Calculated properties

| Compound | Space group | Case | Theory | Remark | Result | observed |
|---|---|---|---|---|---|---|
| P-3m1 TiTe2 (0001)/Fm-3m Cu (111) interface, coincidence cell 2 | - | - | r2SCAN+rVV10 | - | W_sep 1.25 J/m²; minimum distance across the interface d_min 2.52 angstrom; work function of TiTe2 minus that of Cu 0.143 eV | - |
| hexagonal tungsten disilicide | P6222, No. 180 | - | PET-OMAD-S (machine-learned potential) | - | V/N 13.3 A^3/atom | WSi2 (I4/mmm): volume 13.48 Å³/atom (diffraction) |
| Nb2Pd3Se8 | Pbam, No. 55 | Mo at the Nb position, in the growth environment that most promotes this defect | r2SCAN with HSE06 band edges | further charges may be stable | defect formation energy at the valence band maximum (q = +1) -0.21 eV; defect formation energy at the valence band maximum (q = 0) 0.55 eV; defect formation energy at the valence band maximum (q = -1) 1.85 eV | - |
| HgBeTe2 | Pna21, No. 33 | - | r2SCAN shifted to the HSE06 gap + SOC | - | theoretical energy difference ΔE (absorption onset minus band gap) 0.25 eV; E_onset (direct absorption, α = 10/μm) 2.57 eV; 589 nm absorption coefficient due to k-conserving transitions 3.2 per μm; limiting efficiency of a 0.5-micrometre-thick solar cell based on the direct absorption spectrum 24.1 % | - |
| CsInBr3 | Fm-3m, No. 225 | - | r2SCAN+rVV10 | - | V/N 36.9 A^3/atom | - |
| K7BaFe8Se8S8 | P-4m2, No. 115 | - | r2SCAN+rVV10 | - | E_form -0.96 eV per atom | - |
| La2Cu3Ga5 | P-4m2, No. 115 | - | r2SCAN | - | real part of the dielectric function at 633 nm 0.17; optical dielectric constant (imaginary part, 633 nm) 19 | - |
| Rb2CaCeO4 | P2/m, No. 10 | - | r2SCAN | - | C11 150 GPa; C12 50.3 GPa; C13 32.9 GPa; C22 161 GPa; C23 36.1 GPa; C33 134 GPa | - |
| Ti3MoWAl | I4/mmm, No. 139 | - | PBEsol | - | V/N 15.7 A^3/atom | - |
| Ba2FeNi2N2 | Cmce, No. 64 | (110) surface plane, half a plane of Fe termination above N | r2SCAN | - | local moment on the iron atoms nearest the surface 2.76 Bohr magnetons; local moment on the nickel atoms nearest the surface 0.35 Bohr magnetons | - |
| Yb4Si2O7S3 | I41/amd, No. 141 | - | r2SCAN | - | total DOS at the Fermi energy calculated with SOC 1.30 per eV per atom | - |
| Ca2Ge3O8 | C2/m, No. 12 | Al at the Ge position, 4h site at (0, 0.26, 0.5) | r2SCAN with HSE06 band edges | further charges may be stable | zero-phonon transition energy for electron capture by the q = 0 defect 3.44 eV; Franck–Condon relaxation energy on electron trapping by the 0 charge state 1.24 eV; average phonon energy for electron capture in charge state 0 61 meV; lower bound to the Huang-Rhys S factor for electron capture at a centre in charge state 0 20.4; classical energy barrier to non-radiative electron capture by the defect in charge state 0 0.98 eV; photoluminescence peak energy for radiative recombination of a conduction-band electron with the defect in charge state 0 2.20 eV | - |